AuCd2InSe4 (Cm) by HSE06 -> volume 29 Å³ per atom
Pb3SnSe4 (R-3m, no. 166), -3% biaxial strain in the (0001) plane by GFN1-xTB (tight binding) -> volume 25 Å³ per atom
L12 Ni3Fe (Pm-3m) by PET-OMat-S (machine-learned potential) -> volume 11 Å³ per atom; vs observed: volume = 11.14 Å³/atom (diffraction)
CuZrP2 (P4/nmm, no. 129), at 1.5 GPa by HSE06 -> volume 15 Å³ per atom
Ba2Cu2ZrS5 (C2/m, no. 12) by HSE06 -> volume 22 Å³ per atom
CdZn3Se3Te (Pmm2), -1.2% uniaxial strain along [010] by r2SCAN -> volume 25 Å³ per atom
Tl2U3O8(TeO3)2 (P-1, no. 2) by r2SCAN -> volume 18 Å³ per atom
Gd3CBr5 (P-1, no. 2) by r2SCAN+rVV10 -> volume 28 Å³ per atom
Sr2Ca6Mn7TiO24 (P1, no. 1) by r2SCAN+U -> volume 11 Å³ per atom
Tl3Bi2CrS6 (C2/m) by r2SCAN+rVV10 -> volume 25 Å³ per atom
Ga3AlP2As2 (Pmm2, no. 25), at 0.5 GPa by PBEsol -> volume 21 Å³ per atom
Pb4SSe2Te (F222, no. 22), -1.5% biaxial strain in the (110) plane by r2SCAN -> volume 30 Å³ per atom
Ru5Si3 (P63/mcm, no. 193) by r2SCAN -> volume 13 Å³ per atom
C15H19NO5 (P-1, no. 2) by r2SCAN+rVV10 -> volume 9 Å³ per atom
MgZn2Se2Te (Cm, no. 8) by PET-OMAD-S (machine-learned potential) -> volume 26 Å³ per atom
Ga2TaNbO8 (P2, no. 3) by r2SCAN -> volume 11 Å³ per atom